Computed values

According to PET-OMAD-S+D3(BJ) (machine-learned potential), a two-dimensional crystal of Bi2S2Te in #160 (1 layer thick) has a formation energy from the elements of -0.31 eV/atom. According to DFT-r2SCAN, La2Ta3O8S2 in Pnnm (at 600 K) has a lattice thermal conductivity (k_L) of 2.5 W m-1 K-1, a κ_lat without phonon-isotope scattering of 2.6 W m-1 K-1, a κ_lat (grain size 100 nm) of 2.1 W m-1 K-1, a phonon thermal diffusivity of 0.98 mm²/s, a volumetric specific heat at constant volume of 2.60 MJ/(m³ K) and a heat-capacity-weighted anharmonic linewidth (% of frequency) of 4.5. At the r2SCAN shifted to the HSE06 gap level, ordered Zr0.5Ti0.5O2 in #65 shows a direct-transition absorption onset at α = 1 × 10⁴ cm⁻¹ of 4.37 eV, a calculated absorption onset relative to the band gap of 0.68 eV, a direct-transition absorption onset at α = 10 × 10⁴ cm⁻¹ of 4.66 eV, a coefficient of direct absorption for 589 nm light of 0.00 per μm and an ideal solar cell efficiency for a 0.5 μm thick absorber with direct absorption only of 0.0 %. At the DFT-r2SCAN level, Nb2CoSi2 in #71 shows a reflectance (λ = 450 nm) of 47 %, a reflectance (λ = 550 nm) of 51 %, a reflectance (λ = 633 nm) of 53 % and a reflectance (λ = 650 nm) of 53 %. At the r2SCAN with HSE06 band edges level, a Se vacancy defect in Sc2Se3 in #12 (Wyckoff position 4i (0.26, 0, 0.75), at the chemical potential limit that most favours the defect) (remark: further charges may be stable) shows a formation energy (charge +2, Fermi level at VBM) of -0.54 eV, a formation energy (charge +1, Fermi level at VBM) of 0.81 eV and a formation energy (charge 0, Fermi level at VBM) of 2.20 eV. According to DFT-r2SCAN, Bi2Cu2O2SeS in #99 has a Bi-projected mean phonon frequency of 90 cm^-1, a Cu-projected mean phonon frequency of 91 cm^-1, an O-projected mean phonon frequency of 357 cm^-1, a Se-projected mean phonon frequency of 126 cm^-1 and a S-projected mean phonon frequency of 217 cm^-1. According to r2SCAN+rVV10, K2Sc2PaSe6 in #12 has a spacing between the uppermost valence band and the next one of like spin of 1.71 eV and an absolute energy difference between the majority- and minority-spin VBMs of 1.61 eV. At the DFT-r2SCAN level, Y2Bi2O7 in #227 shows a magnetization M of 0.07 Bohr magnetons per atom. According to r2SCAN+rVV10, orthorhombic Rb2S3(010) covered by cubic TiN(100) has a shortest interfacial contact distance of 2.32 angstrom and an interfacial dipole shift of -0.430 eV. At the r2SCAN0 level, α-Li2O shows a volume of 7.8 Å³/atom. As measured, it has a volume of 8.26 Å³/atom (diffraction). At the r2SCAN shifted to the HSE06 gap level, Al2PuCmO6 in Cm shows a direct-transition absorption onset at α = 1 × 10⁴ cm⁻¹ of 3.16 eV, a calculated absorption onset relative to the band gap of 0.06 eV, a direct-transition absorption onset at α = 10 × 10⁴ cm⁻¹ of 3.27 eV, a coefficient of direct absorption for 589 nm light of 0.00 per μm and an ideal solar cell efficiency for a 0.5 μm thick absorber with direct absorption only of 2.7 %. According to DFT-r2SCAN, Al6P5As in #21 has a softest optical mode frequency at q = 0 (negative if unstable) of 121.8 cm^-1, a κ_l,avg (300 K) of 50.96 W m-1 K-1 and a mean phonon thermal conductivity κ_ph at 300 K, excluding phonon-isotope scattering of 50.96 W m-1 K-1. At the DFT-r2SCAN level, a LaRu2SbN(131) slab in #63 shows an E_surf of 1.34 J/m^2. At the r2SCAN+rVV10 level, C12H8ClNO5S in #2 shows a m_e* (DOS) of 8.0 mₑ, an effective DOS N_c (T = 300 K) of 5.6e+20 cm^-3, an energy distance from the lowest conduction band to the next of 0.07 eV, an effective mass of holes of 8.3 mₑ, a m_dh* of 6.1 mₑ and a N_V (300 K) of 3.8e+20 cm^-3. At the r2SCAN+D3(BJ) level, C5FeO5 in #15 (+1.2% (100) biaxial strain) (remark: doubtful) shows a hole effective mass (harmonic mean over directions) of 6.584 mₑ. According to DFT-HSE06, Tl4Sn5S12 in #2 has a calculated electronic band gap of 2.08 eV. In the lab, it shows a band gap of 1.51 eV. According to DFT-PBEsol, V3Pb in Cmcm (on the lattice of Ti3Pb) has a N(E) within ~0.2 eV of E_F of 1.225 states/eV per atom. According to r2SCAN+rVV10, Cs2Au2TiTe4 in #21 has a m_e* (DOS) of 0.74 mₑ, an effective DOS N_c (T = 300 K) of 1.6e+19 cm^-3, an energy distance from the lowest conduction band to the next of 0.53 eV, an effective mass of holes of 0.54 mₑ, a m_dh* of 1.6 mₑ and a N_V (300 K) of 5e+19 cm^-3. According to r2SCAN+rVV10, Sn2Sb in I4/mmm has an ω_p of 8.12 eV, a root mean square (RMS) electron velocity on the Fermi surface of 12.3 ×10⁵ m/s, a bulk resistivity × electron mean free path of 9.67 ×10⁻¹⁶ Ω m², a smallest intraband plasma frequency of 6.58 eV, an ω_p,max of 8.79 eV and a resistivity–mean free path product along the best axis of 8.51 ×10⁻¹⁶ Ω m². At the DFT-r2SCAN level, ZrRh7 in #225 (remark: metallic, and in good metals electrons carry most of the heat) shows a K/G of 1.85, a longitudinal speed of sound of 6.10 km/s, a transverse acoustic velocity of 3.42 km/s, an average acoustic velocity of 3.80 km/s, a Debye temperature θ_D of 465 K and a minimum phonon thermal conductivity of 1.2 W m-1 K-1. According to HSE06+SOC, mobile holes (h⁺) in ordered Mg0.25Hg0.5Cd0.25S in #121 has a (PF/τ)_max (300 K, abs(S) ≥ 100 μV/K) of 15 ×10¹⁰ W/(m K² s). At the DFT-r2SCAN level, SmFeC2 in #38 shows a V_zz at the Fe nucleus of -4.46 ×10²¹ V/m², a quadrupole asymmetry parameter for iron of 0.34, a V_zz at the C nucleus of 2.30 ×10²¹ V/m² and a quadrupole asymmetry parameter for carbon of 0.61. According to r2SCAN+rVV10 and r2SCAN, GeP2S6 in #146 has a maximum TSM electromechanical coupling k² of 1.5 %, a maximum effective transverse piezoelectric stress constant of a clamped thin film of 0.35 C/m² and a highest piezoelectric harvester figure of merit of 0.92 GPa. At the r2SCAN shifted to the HSE06 gap level, β-ZnC2O4 shows a direct-transition absorption onset at α = 1 × 10⁴ cm⁻¹ of 5.20 eV, a calculated absorption onset relative to the band gap of 0.01 eV, a direct-transition absorption onset at α = 10 × 10⁴ cm⁻¹ of 5.80 eV, a coefficient of direct absorption for 589 nm light of 0.00 per μm and an ideal solar cell efficiency for a 0.5 μm thick absorber with direct absorption only of 0.0 %.